antifluorite Rb2Se: calculated and measured properties

Volume: calculated: WC 41.9 Å³/atom; MS2 43.26 Å³/atom; DFT (LDA) 39.34 Å³/atom; mBEEF 44.22 Å³/atom; AM05 43.46 Å³/atom; revTPSS 44.29 Å³/atom; SCAN 42.85 Å³/atom; DFT-r2SCAN 43.51 Å³/atom; rSCAN 43.44 Å³/atom; DFT-PBEsol 41.96 Å³/atom; DFT-PBE 44.55 Å³/atom; PET-MAD-S 1.6+D3(BJ) (machine-learned potential) 42.14 Å³/atom; optB88-vdW 43.4 Å³/atom; DFT-HSE06 43.72 Å³/atom | lab: 42.97 Å³/atom (diffraction)
Lattice constant a: calculated: DFT-PBE 8.115 Å; DFT-r2SCAN 8.052 Å; DFT-PBEsol 7.956 Å | lab: 8.01 Å (cubic); 8.019 Å (diffraction)
Cohesive energy: calculated: diffusion Monte Carlo on cohesion (with LDA's fixed nodes) 2.67 eV/atom; r²SCAN+rVV10 2.72 eV/atom; AFQMC on cohesion (with the RPA's size correction) 2.67 eV/atom; DFT-r2SCAN 2.6 eV/atom; DFT-PBE 2.45 eV/atom | lab: 2.78 eV per atom (heats of formation)
Density: calculated: DFT-r2SCAN 3.179 g/cm³; r²SCANh 3.19 g/cm³; DFT-PBEsol 3.296 g/cm³; DFT-HSE06 3.16 g/cm³; DFT-PBE 3.1 g/cm³; r²SCAN+rVV10 3.27 g/cm³; LAK 3.2 g/cm³ | lab: 3.22 g/cm³; 3.16 g/cm³ (cubic)
Melting point: calculated: DFT-PBEsol 911.2 K; DFT-r2SCAN 950 K | lab: 733 °C, or 1006 K (antifluorite); 740 °C, or 1013 K
Heat capacity at 300 K: calculated: DFT-PBEsol 76.47 J/(K mol Rb2Se); PET-OMAD-S (machine-learned potential) 75.48 J/(K mol Rb2Se) | lab: 74.7 J/(mol K) (heat capacity, powder, 298.15 K, from fit to data at 310-800 K, differential scanning calorimetry)